Calculated properties

DFT (PBEsol) gives Nb2VAu2 (space group I4/mmm) a density of states within about 0.4 eV of the Fermi level of 0.722 states/eV per atom.
optB88-vdW gives 2H-CrS₂ a computed band gap of 0.52 eV.
PET-OMAD-S (machine-learned potential) gives GaSbO₄ (space group #216) a volume of 25.0 Å³ per atom.
r2SCAN meta-GGA gives W₂MoGeC₄ (space group #156) (-1% (11-20) biaxial strain) a lowest optical phonon at the zone centre (negative if imaginary) of 55.64 cm⁻¹.
r2SCAN+rVV10 predicts that NdSb2 (space group Cmce) has an elastic constant (C44) of 30.4 GPa, an elastic constant (C55) of 22.7 GPa and an elastic constant (C66) of 25.8 GPa.
r2SCAN meta-GGA gives MgPt₃B (space group #5) a mean Bader basin volume (Mg) of 5.2 Å³, a mean Bader basin volume (Pt) of 19.5 Å³ and a mean Bader basin volume (B) of 6.3 Å³.
r2SCAN+U+rVV10 shifted to the HSE06 gap predicts that VI₂ (space group #166) has an onset of direct absorption at 1 per μm of 3.75 eV, a computed onset above band gap of 0.08 eV, an onset of direct absorption at 10 per μm of 3.97 eV, a direct absorption at 589 nm of 0.00 per μm and an efficiency of an ideal solar cell 0.5 μm thick by direct absorption of 0.4 %.
r2SCAN meta-GGA predicts that Zr₆MoZn₅ (space group #65) has an absorption of a small sphere in water (400 to 700 nm) of 11 μm²/μm³ and an absorption of a small sphere in water (700 to 1350 nm) of 4.4 μm²/μm³.
HSE06 hybrid DFT predicts that the Ti_Hf–V_O center in HfO₂ (space group #29) has a transition level above valence band (+2/+1) of 3.38 eV, a transition level below conduction band (+2/+1) of 2.70 eV, a transition level above valence band (+1/-1) of 4.22 eV, a transition level below conduction band (+1/-1) of 1.87 eV, a transition level above valence band (-1/-2) of 5.17 eV and a transition level below conduction band (-1/-2) of 0.92 eV.
r2SCAN+rVV10 gives Ta₃WSeS₇ (space group #160) a field gradient Vzz (W) of -17.7 ×10²¹ V/m², a field gradient's asymmetry (W) of 0.00, a field gradient Vzz (Se) of -10.0 ×10²¹ V/m² and a field gradient's asymmetry (Se) of 0.00.
r2SCAN+rVV10 predicts that K₃YBi₂S₆ (space group #12) has a field gradient Vzz (Y) of 1.95 ×10²¹ V/m², a field gradient's asymmetry (Y) of 0.08, a field gradient Vzz (Bi) of -0.74 ×10²¹ V/m², a field gradient's asymmetry (Bi) of 0.05, a quadrupole coupling size (Bi) of 7.58 MHz and a highest NQR line (Bi) of 1.26 MHz.
Experiment gives CuSiO3 (dehydrated dioptase, R-3) a band gap of 3.52 eV (powder, 300 K, UV-VIS reflectance). r2SCAN+U+rVV10 gives CuSiO₃ (space group #176) a computed least direct gap of 2.75 eV.
r2SCAN meta-GGA gives the (101) surface of Zr2Ir (space group I4/mcm) (10.6 Å film) a work function of 3.75 eV.
DFT-LDA predicts that PdAuSn₄ (space group #123) has a density of states within about 0.2 eV of the Fermi level of 0.383 states/eV per atom.
HSE06 hybrid DFT predicts that the C_N–Si_N center in β-Si₃N₄ (remark: the host may rearrange around C_N–Si_N(+2)) has a net spin moment (charge +2) of 0 μB.
In experiments on C14H14NiO16 (P-1), the volume is 9.54 Å³/atom (150 K, diffraction). rVV10 predicts that C₁₄H₁₄NiO₁₆ (space group #2) has a volume of 9.3 Å³ per atom.
r2SCAN+rVV10 predicts that AgAuRu2Se5 (space group Pca21) (no spin) has a formation energy of -0.34 eV per atom.
HSE06 hybrid DFT gives conduction electrons in Tb₂O₂S (space group #164) a highest power factor over relaxation time (with a coefficient of at least 100 microvolt per K, 600 K) of 20 ×10¹⁰ W/(m K² s).
r2SCAN meta-GGA predicts that Sc₇Hf (space group #71) has a resistivity times mean free path along worst axis of 63.7 ×10⁻¹⁶ Ω m².
HSE06+BSE predicts that CdI2-type SiS₂ has a binding energy of the lowest direct exciton of 0.390 eV.
r2SCAN meta-GGA predicts that GdNiAl4 (space group Cmcm) has a states at the Fermi level of 0.32 per eV per atom.
r2SCAN meta-GGA predicts that Nd₄Si₂O₇S₃ (space group #141) has a mean Bader basin volume (Nd) of 17.0 Å³, a mean Bader basin volume (Si) of 2.8 Å³, a mean Bader basin volume (O) of 13.8 Å³ and a mean Bader basin volume (S) of 27.9 Å³.
HSE06 hybrid DFT gives the (10-14) NaInO₂ surface (space group #166) (O termination above NaIn, from the bulk band edges) a surface electron affinity of 2.53 eV.
When La2Zr2O7 (Fd-3m) is measured, the formation enthalpy is -4102 kJ/mol, or -3.865 eV/atom (powder, 298 K, high-temperature oxide melt drop solution calorimetry). r2SCAN meta-GGA predicts that La₂Zr₂O₇ pyrochlore has a formation energy of -3.81 eV per atom.
r2SCAN meta-GGA predicts that Co₂RuZnN (space group #123) has a reflectance (450 nm) of 44 %, a reflectance (550 nm) of 56 %, a reflectance (633 nm) of 59 % and a reflectance (650 nm) of 59 %.
r2SCAN+rVV10 gives SnGeN₂ (space group #122) a volume of 14.2 Å³ per atom.
r2SCAN with HSE06 band edges predicts that the Sb_As defect in SbO(AsO₄) (space group #19) has a transition level above valence band (+1/0) of 1.02 eV and a transition level below conduction band (+1/0) of 2.95 eV.
r2SCAN meta-GGA gives HfNiZn₂ (space group #63) a resistivity times mean free path along worst axis of 13.3 ×10⁻¹⁶ Ω m².
DFT (PBEsol) predicts that InPSTe2 (space group Imm2) (remark: doubtful) has a density of states within about 0.2 eV of the Fermi level of 0.424 states/eV per atom.
HSE06 hybrid DFT predicts that Gd₆IrO₁₂ (space group #148) has a computed band gap of 2.08 eV.
r2SCAN meta-GGA gives PuNi3-type GdFe3 (space group R-3m) a resistivity times mean free path along worst axis of 26.9 ×10⁻¹⁶ Ω m² and a spin polarisation of current of -67 %.
r2SCAN meta-GGA predicts that Mg₅NbRh₆ (space group #65) has a formation energy of -0.59 eV per atom.